Simulation summary

YZrB4 (Pmmm, no. 47) was studied in PET-OMAD-S (machine-learned potential), where its mean linear thermal expansion coefficient at 300 K equals 6.406 10⁻⁶/K, its mean Grüneisen parameter at 300 K equals 1.425, its heat capacity at constant pressure at 300 K equals 102.66 J/(mol K) and its entropy at 298.15 K equals 80.82 J/(mol K). Within a learned potential, harmonic, at constant volume, on a structure that the potential relaxed and DFT didn't, InAlSnCl6 (Pna21) is found to have a harmonic heat capacity at 298 K by a learned potential of 208.8 J/(mol K). Within r²SCAN, harmonic, at constant volume, Ba2GaSbO6 (Fm-3m, no. 225) (element: Sb) is found to have a harmonic heat capacity at 298 K by r2SCAN of 205 J/(mol K). Within DFT-PBEsol, TaV2 Laves phase (Fd-3m, no. 227) is found to have a lowest optical phonon at the zone centre (negative if imaginary) of 155.7 cm⁻¹, a mean linear thermal expansion coefficient at 300 K of 6.442 10⁻⁶/K, a mean Grüneisen parameter at 300 K of 1.516, a heat capacity at constant pressure at 300 K of 72.00 J/(mol K) and an entropy at 298.15 K of 90.78 J/(mol K). Hf3Rh3Ge2Si (P-62m) was studied in a learned potential, harmonic, at constant volume, on a structure that the potential relaxed and DFT didn't, where its harmonic heat capacity at 298 K by a learned potential equals 209.7 J/(mol K). Ra4Ba2Au3As3 (P-3m1) was studied in harmonic phonons (PBEsol, with r²SCAN's Born charges), where its ratio of the lowest phonon gap's upper edge to its lower (1 if there is no gap) by PBEsol equals 1, its zero-point energy by PBEsol equals 12.9 meV per atom, its vibrational entropy at 298 K by PBEsol equals 658 J/(mol K) and its harmonic heat capacity at 298 K by PBEsol equals 296 J/(mol K). Within DFT-PBEsol, Mg3PbS4 (Pm-3m) is found to have a mean linear thermal expansion coefficient at 300 K of 21.11 10⁻⁶/K, a mean Grüneisen parameter at 300 K of 2.287, a heat capacity at constant pressure at 300 K of 195.20 J/(mol K) and an entropy at 298.15 K of 260.24 J/(mol K). Within PBEsol, quasi-harmonic to first order, at constant pressure, YbCuAl (P-62m, no. 189) is found to have a heat capacity at constant pressure at 300 K by PBEsol of 75.3 J/(mol K). NaNbTe2 (P6_3/mmc, no. 194) was studied in PET-MAD, quasi-harmonic to first order, at constant pressure (on a structure that the potential relaxed and DFT didn't), where its heat capacity at constant pressure at 300 K by a learned potential equals 96.8 J/(mol K). cubic strontium difluoride (SrF2) (Fm-3m, no. 225) was studied in DFT-PBEsol, where its lowest optical phonon at the zone centre (negative if imaginary) equals 216.5 cm⁻¹, its mean linear thermal expansion coefficient at 300 K equals 17.86 10⁻⁶/K, its mean Grüneisen parameter at 300 K equals 1.684, its heat capacity at constant pressure at 300 K equals 69.81 J/(mol K) and its entropy at 298.15 K equals 82.08 J/(mol K). Experimentally, SrF2 (Fm-3m) has a linear thermal expansion coefficient of 18 10⁻⁶/K (fluorite, 300 K), a Grüneisen parameter of 1.62 (CaF2 structure, thermodynamic), a heat capacity of 69.9 J/(mol K) (295 K) and a standard entropy of 82.1 J/(mol K) (298 K). YbAuAl (Pnma, no. 62) was studied in r²SCAN, harmonic, at constant volume, where its harmonic heat capacity at 298 K by r2SCAN equals 71.4 J/(mol K). Y3Sc2Al5B20 (Cmmm, no. 65) was studied in PBEsol, quasi-harmonic to first order, at constant pressure, with the electrons' part, if any, where its heat capacity at constant pressure at 300 K by PBEsol equals 486 J/(mol K). BaAlGeH (P3m1) was studied in DFT-PBEsol, where its lowest optical phonon at the zone centre (negative if imaginary) equals 106.6 cm⁻¹, its mean linear thermal expansion coefficient at 300 K equals 12.54 10⁻⁶/K, its thermal expansion coefficient across the c axis at 300 K equals 8.613 10⁻⁶/K, its thermal expansion coefficient along the c axis at 300 K equals 20.38 10⁻⁶/K, its mean Grüneisen parameter at 300 K equals 1.181 and its heat capacity at constant pressure at 300 K equals 76.56 J/(mol K). NaHoO2 (R-3m, no. 166) was studied in PBEsol, quasi-harmonic to first order, at constant pressure, where its heat capacity at constant pressure at 300 K by PBEsol equals 87.2 J/(mol K). Cs2KOsO6 (Fmm2) was studied in harmonic phonons (r²SCAN, with PBEsol's Born charges), where its ratio of the lowest phonon gap's upper edge to its lower (1 if there is no gap) by r2SCAN equals 1.24, its zero-point energy by r2SCAN equals 51.9 meV per atom, its vibrational entropy at 298 K by r2SCAN equals 307 J/(mol K) and its harmonic heat capacity at 298 K by r2SCAN equals 205 J/(mol K). Within PET-OMAD-S (machine-learned potential), elemental silicon-I (Si) (pressurized to 6 GPa) is found to have a mean linear thermal expansion coefficient at 300 K of -0.352 10⁻⁶/K, a mean Grüneisen parameter at 300 K of -0.069, a heat capacity at constant pressure at 300 K of 19.56 J/(mol K) and an entropy at 298.15 K of 20.04 J/(mol K). In experiments on Si (Fd-3m) at ambient pressure, the Grüneisen parameter is 0.466 (295 K, from compiled thermal expansion). In experiments on Si (cubic, Fd-3m) at ambient pressure, the standard entropy is 4.5 cal/(mol K). In experiments on Si (diamond cubic, Fd-3m) at ambient pressure, the heat capacity is 19 J/(mol K) (298 K). In experiments on Si (diamond, Fd-3m) at ambient pressure, the linear thermal expansion coefficient is 2.5 10⁻⁶/K (300 K). Within PBEsol, harmonic, CsLuCd2Te4 (P3m1, no. 156) is found to have a ratio of the lowest phonon gap's upper edge to its lower (1 if there is no gap) by PBEsol of 1, a zero-point energy by PBEsol of 16.8 meV per atom, a vibrational entropy at 298 K by PBEsol of 396.0 J/(mol K) and a harmonic heat capacity at 298 K by PBEsol of 196.0 J/(mol K). Within DFT-PBEsol, magnesium germanium nitride (MgGeN2) (R-3m, no. 166) is found to have a heat capacity at constant pressure at 300 K of 74.04 J/(mol K), an entropy at 298.15 K of 58.56 J/(mol K), a long-wavelength refractive index (mean over directions) of 2.509 and a birefringence (extraordinary less ordinary index) of -0.198. Within DFT-PBEsol, Ti4Fe3Re (Im-3m) is found to have a mean linear thermal expansion coefficient at 300 K of 7.096 10⁻⁶/K, a mean Grüneisen parameter at 300 K of 1.587, a heat capacity at constant pressure at 300 K of 184.24 J/(mol K) and an entropy at 298.15 K of 204.88 J/(mol K). CaB2SnO6 (R-3, no. 148) was studied in PET-OMAD-S (machine-learned potential), where its lowest optical phonon at the zone centre (negative if imaginary) equals 163.0 cm⁻¹, its mean linear thermal expansion coefficient at 300 K equals 6.332 10⁻⁶/K, its mean Grüneisen parameter at 300 K equals 0.904, its heat capacity at constant pressure at 300 K equals 162.1 J/(mol K) and its entropy at 298.15 K equals 154.8 J/(mol K). A15 Nb3Pt (Pm-3n) (temperature: 300) was studied in PET-OMAD, anharmonic (SCPH), at 300 K (on a structure that the potential relaxed and DFT didn't), where its volume at 300 K by SCPH in a learned potential equals 17.01 Å³ per atom and its vibrational entropy at 300 K by SCPH in a learned potential equals 146.0 J/(mol K). As measured, Nb3Pt (Pm-3n) has a volume of 17.16 Å³/atom (diffraction). barium hydride iodide (BaHI) (P4/nmm, no. 129) was studied in PET-OMAD-S (machine-learned potential), where its lowest optical phonon at the zone centre (negative if imaginary) equals 62.65 cm⁻¹, its mean linear thermal expansion coefficient at 300 K equals 25.77 10⁻⁶/K, its thermal expansion coefficient across the c axis at 300 K equals 16.58 10⁻⁶/K, its thermal expansion coefficient along the c axis at 300 K equals 44.13 10⁻⁶/K, its mean Grüneisen parameter at 300 K equals 1.651 and its heat capacity at constant pressure at 300 K equals 61.59 J/(mol K).